When AuRaH₂ (No. 140) is calculated with r2SCAN meta-GGA, the enthalpy of formation is -0.42 eV per atom.
When SbSeBr (Pnma) is calculated with r2SCAN with independent particles and HSE06's gap, the polarization-dependent absorption edge shift is 0.21 eV.
We ran DD-r2SCANH with spin-orbit coupling on defect chalcopyrite Ga₂HgSe₄ and found that its calculated band gap E_g is 1.97 eV. When it is measured, the band gap is 1.95 eV (defect chalcopyrite, 298 K).
When B2 AlCo is calculated with r2SCAN meta-GGA, the N(E) within ~0.2 eV of E_F is 0.346 states/eV per atom and the Fermi velocity averaged over the Fermi surface is 2.979 10⁵ m/s.
When Si(CN2)2 (Pn-3m) is calculated with r2SCAN+D4, the calculated band gap E_g is 4.83 eV.
We ran GGA-PBE on bcc Fe and found that its atomic volume is 11.5 Å3/atom. Experiment gives Fe (Im-3m) a volume of 11.64 Å³/atom (10 K, diffraction).
When Ac₃As (No. 187) is calculated with r2SCAN meta-GGA, the atomic volume is 41.6 Å3/atom.
We ran r2SCAN+rVV10 with independent particles and HSE06's gap, at long wavelengths on Cd₂HgBr₆ (No. 12) and found that its static birefringence Δn (IPA) is 0.034 and its static refractive index in the independent-particle approximation is 2.06.
We ran AM05 on antifluorite Rb₂Se (No. 225) and found that its calculated band gap E_g is 1.92 eV.
When K2PdSe2 (Immm) is calculated with DD-r2SCANH with spin-orbit coupling, the offset of the lowest direct gap above the band gap computed with DD-r²SCANH is 0.64 eV.
We ran r2SCAN+U on TiLiO₂ (No. 88) and found that its mass density is 3.79 g/cc and its energy relative to competing phases is 20 meV per atom. In the lab, TiLiO2 (Fm-3m) shows a density of 3.8 g/cm³ (powder, cubic, disordered Li and Ti).
When LiBrO₃ (No. 62) is calculated with r2SCAN meta-GGA, the mass density is 3.82 g/cc, the energy relative to competing phases is 82 meV per atom and the E_coh is 2.92 eV per atom. Experiment gives LiBrO3 (phase not stated) a density of 3.62 g/cm³ (298 K, pycnometry).
When matlockite-type BaHBr is calculated with r2SCAN meta-GGA, the enthalpy of formation is -1.67 eV per atom.
When rhombohedral PbZrO3 (R3m) is calculated with GGA-PBEsol, the mass density is 7.92 g/cc. In experiments on PbZrO3 (Pbam), the density is 8.3 g/cm³.
We ran r2SCAN+rVV10 on TaSbO₄ (No. 15) and found that its mass density is 7.60 g/cc and its E_coh is 6.22 eV per atom. When TaSbO4 (stibiotantalite, Pna21) is measured, the density is 7.53 g/cm³ (calculated from X-ray cell).
When Ga₂AlN₃ (No. 164) (on the lattice of AlSc2N3) is calculated with DFT-LDA, the orientationally averaged effective hole mass (harmonic average) is 0.771 m_e.